First-principles data

With r2SCAN+rVV10, we obtain for Tl4BiCl7 (space group C2/m) a ΔEf of -1.19 eV atom⁻¹.
With r2SCAN meta-GGA, we obtain for CaRh2In2 (space group #127) a ΔEf of -0.57 eV atom⁻¹.
With rVV10, we obtain for RbAg2SbS4 (space group #154) a ΔEf of -0.41 eV atom⁻¹.
Calculations on Sc2CoNiZn2 (space group #51) with DFT (PBEsol) yield a ΔEf of -0.39 eV atom⁻¹.
Calculations on MgAl2Te4 (space group I422) with WC (remark: doubtful: it includes the strain energy of another functional's geometry) yield a ΔEf of -0.40 eV atom⁻¹.
With r2SCAN meta-GGA, we obtain for CaSc2Cu9 (space group #166) a ΔEf of -0.17 eV atom⁻¹.
With r2SCAN meta-GGA, we obtain for Ba4SrAu3 (space group #9) a ΔEf of -0.62 eV atom⁻¹.
With LAK, we obtain for MnCo3 (space group Pm-3m) a ΔEf of -0.08 eV atom⁻¹.
With RPA@r2SCAN, we obtain for HfSn2O6 (space group #162) a ΔEf of -2.45 eV atom⁻¹.
With OFR2, we obtain for BaSbAsO6 (space group #149) a ΔEf of -1.88 eV atom⁻¹.
With TPSS, we obtain for Ti4Ag3Au5 (space group Imm2) (remark: doubtful: it includes the strain energy of another functional's geometry) a ΔEf of -0.20 eV atom⁻¹.
Calculations on MgPt15 (space group #229) (no spin) with r2SCAN meta-GGA yield a ΔEf of -0.15 eV atom⁻¹.
In the lab, Cu3SbSe4 (I-42m) shows a formation enthalpy of -178 kJ/mol (at 298 K, by electromotive force measurements). With r2SCAN meta-GGA, we obtain for Cu3SbSe4 (space group #121) a ΔEf of -0.24 eV atom⁻¹.
Calculations on Nb3ReSe8 (space group Cm) with r2SCAN+rVV10 (remark: doubtful: it includes the strain energy of another functional's geometry) yield a ΔEf of -0.87 eV atom⁻¹.
Calculations on W6GeSi (space group #200) with rMS-RPBEl yield a ΔEf of 0.04 eV atom⁻¹.
With r2SCAN meta-GGA, we obtain for Ba2LaAg2 (space group #12) a ΔEf of -0.19 eV atom⁻¹.